Calculated properties

According to r2SCAN, Zr13Ti2 [P-1] has an energy above the hull (EAH) of 19 meV/atom, a cohesive energy Ec of 5.54 eV per atom, a density of states at the Fermi level of 0.89 per eV per atom, a Sommerfeld constant without mass enhancement of 31.5 mJ/(mol K²) and a D_calc of 6.33 g cm⁻³. According to a learned potential, quasi-harmonic to first order, at constant pressure, on a structure that the potential relaxed and DFT didn't, KNa₂Bi [No. 225] has a molar heat capacity Cp at 300 K using a machine-learning force field of 104.4 J/(mol K). At the r2SCAN level, Hf₂OsH₂ [No. 139] shows an energy above the hull (EAH) of 0.0 meV/atom, a cohesive energy Ec of 5.76 eV per atom, a density of states at the Fermi level of 0.12 per eV per atom, a Sommerfeld constant without mass enhancement of 1.40 mJ/(mol K²), a D_calc of 14.97 g cm⁻³ and a ΔHf (incl. SOC) of -0.663 eV per atom. At the r2SCAN level, Y-123 (Ba2YCu3O7) [No. 47] shows a vibrational entropy at 50 K of 23 J/(mol K), a vibrational entropy at 100 K of 87 J/(mol K), a vibrational entropy at 200 K of 217 J/(mol K), a vibrational entropy at 298 K of 320 J/(mol K), a vibrational entropy at 600 K of 526 J/(mol K) and a vibrational entropy at 1000 K of 688 J/(mol K). At the r2SCAN level, LaNi2Ga3 [Cmcm] shows an energy above the hull (EAH) of 0.0 meV/atom, a cohesive energy Ec of 4.24 eV per atom, a density of states at the Fermi level of 0.46 per eV per atom, a Sommerfeld constant without mass enhancement of 6.48 mJ/(mol K²) and a D_calc of 7.74 g cm⁻³. At the r2SCAN level, B₂AsP [No. 115] shows a vibrational entropy at 50 K of 1.2 J/(mol K), a vibrational entropy at 100 K of 8.0 J/(mol K), a vibrational entropy at 200 K of 28.8 J/(mol K), a vibrational entropy at 298 K of 50.0 J/(mol K), a vibrational entropy at 600 K of 103.6 J/(mol K) and a vibrational entropy at 1000 K of 150.4 J/(mol K). At the r2SCAN level, Nb₄W₂Ga₃C₃ [No. 15] shows an energy above the hull (EAH) of 49 meV/atom, a cohesive energy Ec of 6.49 eV per atom, a density of states at the Fermi level of 0.39 per eV per atom, a Sommerfeld constant without mass enhancement of 11.2 mJ/(mol K²), a D_calc of 9.74 g cm⁻³ and a ΔHf (incl. SOC) of -0.399 eV per atom. According to r2SCAN, amorphous Ta80P20 (remark: a learned potential made the glass) has a vibrational entropy at 300 K of 4.32 k_B per atom and an energy of zero-point motion of 30.8 meV/atom. At the r2SCAN level, SrGa₂Si₂ [No. 139] shows an energy above the hull (EAH) of 130 meV/atom, a cohesive energy Ec of 3.62 eV per atom, a density of states at the Fermi level of 0.30 per eV per atom, a Sommerfeld constant without mass enhancement of 3.60 mJ/(mol K²) and a D_calc of 4.61 g cm⁻³. According to r2SCAN, Y₅Ir₃ [No. 130] has a CV at 50 K of 93.6 J/(mol K), a CV at 100 K of 157.6 J/(mol K), a CV at 200 K of 187.2 J/(mol K), a CV at 298 K of 193.6 J/(mol K), a CV at 600 K of 198.4 J/(mol K) and a CV at 1000 K of 199.2 J/(mol K). According to r2SCAN, RhAl₂ [No. 227] has an energy above the hull (EAH) of 33 meV/atom, a cohesive energy Ec of 5.05 eV per atom, a density of states at the Fermi level of 0.37 per eV per atom, a Sommerfeld constant without mass enhancement of 2.64 mJ/(mol K²) and a D_calc of 5.84 g cm⁻³. According to r2SCAN, Mn₂Pt₉In [No. 123] has an energy above the hull (EAH) of 4 meV/atom, a cohesive energy Ec of 5.48 eV per atom, a density of states at the Fermi level of 0.78 per eV per atom, a Sommerfeld constant without mass enhancement of 22.1 mJ/(mol K²), a D_calc of 17.84 g cm⁻³ and a ΔHf (incl. SOC) of -0.456 eV per atom. At the r2SCAN level, amorphous W50B27Ta15Si8 (remark: a learned potential made the glass) shows a density of states at the Fermi level of 0.44 per eV per atom and a γ_bare of 1.2 ×10⁻⁴ k_B/K per atom. At the r²SCAN+U+rVV10 level, Cs3CoBr5 [I4/mcm] shows a vibrational entropy at 50 K of 123.3 J/(mol K), a vibrational entropy at 100 K of 243.9 J/(mol K), a vibrational entropy at 200 K of 386.1 J/(mol K), a vibrational entropy at 298 K of 473.4 J/(mol K), a vibrational entropy at 600 K of 628.2 J/(mol K) and a vibrational entropy at 1000 K of 742.5 J/(mol K). At the a learned potential, harmonic, at constant volume, without any electrons' part, on a structure that the potential relaxed and DFT didn't level, Ti2GaSi3 [Amm2] shows a MLIP harmonic CV(298 K) of 130.2 J/(mol K). At the r2SCAN level, SrRu₂SiP [No. 107] shows an energy above the hull (EAH) of 5 meV/atom, a cohesive energy Ec of 5.39 eV per atom, a density of states at the Fermi level of 0.41 per eV per atom, a Sommerfeld constant without mass enhancement of 4.80 mJ/(mol K²) and a D_calc of 6.43 g cm⁻³. According to PET-OMAD, anharmonic (SCPH), at 300 K, on a structure that the potential relaxed and DFT didn't, Sr₃As₄ [No. 43] (temperature: 300) has a MLIP-based SCPH volume V at T = 300 K of 28.13 A^3/atom and a lattice vibrational entropy at T = 300 K (SCPH, ML force field) of 282.1 J/(mol K). In the lab, Sr3As4 (Fdd2) shows a volume of 28.30 Å³/atom (diffraction). According to PBEsol+DMFT, YTiWIr2 [I-4m2] has a γ of 9.255 mJ/(mol K²). According to r2SCAN, Bi₃TiO₇ [No. 20] has an energy above the hull (EAH) of 68 meV/atom, a cohesive energy Ec of 4.61 eV per atom, a density of states at the Fermi level of 0.38 per eV per atom, a Sommerfeld constant without mass enhancement of 9.9 mJ/(mol K²), a D_calc of 8.48 g cm⁻³ and a ΔHf (incl. SOC) of -1.615 eV per atom. At the r²SCAN+U level, MgWF6 [R-3] shows a vibrational entropy at 50 K of 17.6 J/(mol K), a vibrational entropy at 100 K of 58.4 J/(mol K), a vibrational entropy at 200 K of 136.0 J/(mol K), a vibrational entropy at 298 K of 197.6 J/(mol K), a vibrational entropy at 600 K of 324.0 J/(mol K) and a vibrational entropy at 1000 K of 422.4 J/(mol K). At the r2SCAN level, NiIrCu [Cmcm] shows an energy above the hull (EAH) of 95 meV/atom, a cohesive energy Ec of 5.14 eV per atom, a density of states at the Fermi level of 0.90 per eV per atom, a Sommerfeld constant without mass enhancement of 6.36 mJ/(mol K²), a D_calc of 14.26 g cm⁻³ and a ΔHf (incl. SOC) of 0.068 eV per atom. According to r²SCAN+rVV10, Y₆As₅Te [No. 12] has an energy above the hull (EAH) of 0.0 meV/atom, a cohesive energy Ec of 5.48 eV per atom, a density of states at the Fermi level of 0.17 per eV per atom, a Sommerfeld constant without mass enhancement of 4.8 mJ/(mol K²), a D_calc of 5.70 g cm⁻³ and a ΔHf (incl. SOC) of -1.824 eV per atom. At the r2SCAN level, WRhZn [P4/nmm] shows an energy above the hull (EAH) of 99 meV/atom, a cohesive energy Ec of 5.18 eV per atom, a density of states at the Fermi level of 0.30 per eV per atom, a Sommerfeld constant without mass enhancement of 2.10 mJ/(mol K²), a D_calc of 13.6 g cm⁻³ and a ΔHf (incl. SOC) of -0.214 eV per atom. According to r²SCAN+rVV10, GeSe2F5 [C2/m] has an energy above the hull (EAH) of 32 meV/atom, a cohesive energy Ec of 3.61 eV per atom, a density of states at the Fermi level of 0.12 per eV per atom, a Sommerfeld constant without mass enhancement of 2.24 mJ/(mol K²) and a D_calc of 4.24 g cm⁻³. At the r2SCAN level, Hf₂Nb₃Ga₄ [No. 14] shows an energy above the hull (EAH) of 0.0 meV/atom, a cohesive energy Ec of 5.34 eV per atom, a density of states at the Fermi level of 0.54 per eV per atom, a Sommerfeld constant without mass enhancement of 11.34 mJ/(mol K²), a D_calc of 9.60 g cm⁻³ and a ΔHf (incl. SOC) of -0.523 eV per atom. According to r2SCAN, SrAg₂AuIn [No. 44] has an energy above the hull (EAH) of 48 meV/atom, a cohesive energy Ec of 3.07 eV per atom, a density of states at the Fermi level of 0.32 per eV per atom, a Sommerfeld constant without mass enhancement of 3.80 mJ/(mol K²), a D_calc of 8.55 g cm⁻³ and a ΔHf (incl. SOC) of -0.401 eV per atom. At the r2SCAN level, TaNbVRu [No. 216] shows an energy above the hull (EAH) of 39 meV/atom, a cohesive energy Ec of 6.62 eV per atom, a density of states at the Fermi level of 0.47 per eV per atom, a Sommerfeld constant without mass enhancement of 4.48 mJ/(mol K²), a D_calc of 11.31 g cm⁻³ and a ΔHf (incl. SOC) of -0.284 eV per atom. According to r²SCAN+rVV10, a-Si–Y–Al–O–N (32.4 at.% Si, 3.4 at.% Y, 2.3 at.% Al, 39 at.% O and 22.9 at.% N) (remark: a learned potential made the glass) has a vibrational entropy at 300 K of 1.54 k_B per atom and an energy of zero-point motion of 103 meV/atom. According to PET-OMAD-S (machine-learned potential), YGaAl₂N₄ [No. 8] has a softest optical mode frequency at q = 0 (negative if unstable) of 118.3 1/cm, a linear CTE α_avg (300 K) of 3.363 ppm/K, a Grüneisen coefficient at a temperature of 300 K of 0.653, a heat capacity at 300 K under constant pressure of 142.40 J/(mol K) and a S at 298.15 K of 129.20 J/(mol K). According to r2SCAN, Y₆FeAl₂ [No. 189] has an energy above the hull (EAH) of 59 meV/atom, a cohesive energy Ec of 4.23 eV per atom, a density of states at the Fermi level of 0.70 per eV per atom, a Sommerfeld constant without mass enhancement of 14.85 mJ/(mol K²) and a D_calc of 4.40 g cm⁻³. According to r2SCAN, MgNi₆As₃P [No. 187] has an energy above the hull (EAH) of 58 meV/atom, a cohesive energy Ec of 4.16 eV per atom, a density of states at the Fermi level of 0.52 per eV per atom, a Sommerfeld constant without mass enhancement of 13.4 mJ/(mol K²) and a D_calc of 7.41 g cm⁻³. According to r2SCAN, Nb12InAl3 [Pmmm] has an energy above the hull (EAH) of 34 meV/atom, a cohesive energy Ec of 5.83 eV per atom, a density of states at the Fermi level of 1.31 per eV per atom, a Sommerfeld constant without mass enhancement of 49.6 mJ/(mol K²) and a D_calc of 7.67 g cm⁻³.